Simulation summary

DFT (PBE) run on InTe (Fm-3m) (remark: without LO-TO splitting) finished: highest-frequency Γ mode without LO–TO splitting = 78 cm-1
DFT (r2SCAN) run on tetragonal NaCaBN₂ (I4mm, tetragonal) finished: net magnetic moment μ = 0.00 μ_B/atom
DFT (r2SCAN) run on orthorhombic V₂C (Pnma, orthorhombic) finished: formation energy = -0.57 eV per atom; vs measured: V2C (phase not stated): formation enthalpy = -147.5 kJ/mol (298 K)
DFT (r2SCAN) run on LaNi2B2C (I4/mmm) finished: formation energy = -0.47 eV per atom
PET-OMAD-S+D3(BJ) (machine-learned potential) run on hexagonal KSnP (P6₃mc, hexagonal) finished: lowest zone-centre optic mode frequency (negative when imaginary) = 46.39 cm-1
DFT (r2SCAN) run on rhombohedral CsBaF₃ (R3̄, rhombohedral) finished: theoretical density = 4.14 g cm⁻³, formation energy with respect to competing phases = 78 meV/atom, E_coh per atom = 4.65 eV per atom
DFT (PBEsol) run on wurtzite BP, +2% biaxial strain in the (0001) plane finished: out-of-plane strain ε⊥ for the (0001) orientation = -0.218 %
DFT (PBE) run on zinc-blende AlP (F-43m), -1.5% biaxial strain in the (001) plane finished: electron band mass = 0.33 m_e
DFT (PBEsol) run on orthorhombic SrRhSn (Pnma, orthorhombic) finished: mean atomic volume = 23.0 Å³/atom
r2SCAN run on ZnSe:Li (N_Li = 10^15.9 cm⁻³, T_growth = 700 °C, anion share = 1) finished: log₁₀ of the free-hole density nh in cm⁻³ = 17.02, acceptor energy level = 0.0820 eV, log10 of the compensating charge density in e/cm³ = 13.11, supersaturation (μ − μ_sat) = -1.21 eV
DFT (r2SCAN) run on α-Ta finished: mean atomic volume = 18.2 Å³/atom; vs measured: volume = 18.01 Å³/atom (diffraction)
DFT (r2SCAN) run on B2 NbRu finished: theoretical density = 10.17 g cm⁻³, E_coh per atom = 6.58 eV per atom, DOS at EF = 1.26 per eV per atom